Simulation summary

HfZr3N4 (#221) was studied in PET-OMAD-S (machine-learned potential), where its volume equals 12 Å³/atom.
IrAgIn4 (I4/mcm) was studied in the RPA on formation and cohesion (on PBEsol's orbitals) (remark: from fcc In), where its formation energy by the RPA equals -0.12 eV per atom.
LuCuSe2 (P2/m) was studied in DFT (r2SCAN), where its density equals 7.41 g/cm³, its energy above competing phases equals 15 meV/atom and its cohesive energy equals 4.67 eV/atom. Experiment gives LuCuSe2 (trigonal, P-3) a density of 7.35 g/cm³ (X-ray).
Within DFT (r2SCAN), HfGeSe (#129) is found to have a density of 9.70 g/cm³, an energy above competing phases of -28 meV/atom, a cohesive energy of 5.30 eV/atom and a states at Fermi level of 0.11 per eV per atom. When it is measured, the density is 9.8 g/cm³ (tetragonal, X-ray density from lattice parameters).
Si3I3Cl5 (P1) was studied in r2SCAN+D4, where its calculated band gap equals 2.2 eV.
LaMg2Sb2 (#164) was studied in DFT (r2SCAN), where its resistivity at 300 K of a square wire 8 nm wide in r2SCAN equals 59.4 μΩ cm.
NbOI2 (P-1) was studied in r2SCAN+rVV10, where its lowest optical vibration equals 54 cm⁻¹ and its highest vibration at Γ, with the longitudinal shift equals 732 cm⁻¹.
Within r2SCAN+U, Ni3Mn5O12 (R3) is found to have a density of 5.50 g/cm³ and an energy above competing phases of 12 meV/atom.
Within DFT (r2SCAN), Sr2CdO2Cl2 (C2/m) is found to have a formation energy of -2.4 eV/atom.
Within r2SCAN+rVV10, Cr3GeN (#113) is found to have a largest atomic moment of 2.47 μB, a magnetisation of 0.00 T and a size of the spin polarisation at Fermi level of 0.0 %.
Within r2SCAN+D4, SiBr3F (#62) is found to have a magnetic moment of 0.0 μB/atom.
GaAlN2(100) (#31) (9.5 Å film) was studied in DFT-PBE, where its surface electron affinity equals 3.5 eV.
Within DFT (r2SCAN), Cr3O5 (#15) is found to have a density of 5.15 g/cm³, an energy above competing phases of 24 meV/atom, a cohesive energy of 5.40 eV/atom and a states at Fermi level of 0.16 per eV per atom.
Within DFT (r2SCAN), Na2PtCuH6 (#225) is found to have a formation energy of -0.3 eV/atom.
Within r2SCAN+U, BiMnVO5 (#2) is found to have a density of 5.80 g/cm³ and an energy above competing phases of -33 meV/atom.
WSiC2 (P63mc) was studied in PET-OMat-S (machine-learned potential), where its volume equals 12 Å³/atom.
Within DFT (r2SCAN), LiLaSn2 (#63) is found to have a density of 6.27 g/cm³ and a states at Fermi level of 0.25 per eV per atom.
LaNi2PtB (#74) was studied in DFT (r2SCAN), where its density equals 9.80 g/cm³, its energy above competing phases equals 43 meV/atom, its cohesive energy equals 5.69 eV/atom and its states at Fermi level equals 0.51 per eV per atom.
Within revPBE+D3(BJ), Rb2BrCl (#123) is found to have an energy of mixing from RbCl and RbBr in the Fm-3m structure of 9.077 meV/atom.
Mn2F3 (#164) was studied in r2SCAN+U, where its formation energy equals -2.5 eV/atom.
RbGa3 (#119) (start: r²SCAN) was studied in G0W0 from r2SCAN, where its least direct gap by G0W0 from r2SCAN equals 0.73 eV and its excess of the least direct gap over the band gap by G0W0 from r2SCAN equals 0.20 eV.
Within DFT-PBE, Pr2SiB5 (#65) is found to have a density of 5.64 g/cm³ and a states at Fermi level of 0.24 per eV per atom.
Cs2Zr3Se6 (Cm) was studied in r2SCAN+rVV10, where its spin polarisation of the current, negative for the minority spin equals 0.0 %, its root-mean-square Fermi velocity equals 4.79 10⁵ m/s, its lowest plasma frequency of any direction equals 0.15 eV, its resistivity times mean free path equals 29.7 10⁻¹⁶ Ω m², its resistivity times mean free path, along the best axis equals 19.8 10⁻¹⁶ Ω m² and its highest plasma frequency of any direction equals 3.47 eV.
Within derived from perturbation theory for the dielectric response (r2SCAN), PdTiS2 (#156) is found to have a largest principal refractive index of 6.19 and a mean Born charge of Pd of -1.79 e.
TaMo (Pm-3m) was studied in EAM (force field), where its volume equals 17 Å³/atom.
Within r2SCAN+rVV10, UV2O8 (#12) is found to have a density of 5.53 g/cm³, an energy above competing phases of 40 meV/atom and a cohesive energy of 6.25 eV/atom. Experiment gives UV2O8 (orthorhombic, Pnma) a density of 4.43 g/cm³ (experimental density).
CaF2 (#225) (+3% biaxial strain in the (001) plane) was studied in GW (G0W0 from PBEsol), where its calculated smallest direct gap equals 10.43 eV. Experimentally, unstrained CaF2 (Fm-3m) has a smallest direct gap of 12.1 eV (far-UV reflectance).
rocksalt TbAs was studied in r2SCAN+rVV10, where its volume equals 25 Å³/atom. Measurements on it find a volume of 24.69 Å³/atom (diffraction).
Within DFT (LDA), CdPbSe2 (P-4m2) is found to have a lowest optical phonon at the zone centre (negative if imaginary) of 25.32 cm⁻¹.
scheelite-type LuVO4 (I41/a) was studied in DFT (r2SCAN), where its static dielectric constant equals 16.
Within DFT-PBEsol, NiPd2Zn (P4/mmm) is found to have a volume of 13 Å³/atom.
Within DFT (r2SCAN), MgZnO2 (P3m1) is found to have a calculated band gap of 2.2 eV. In the lab, Mg0.5Zn0.5O (alloy) shows a band gap of 4.5 eV (film).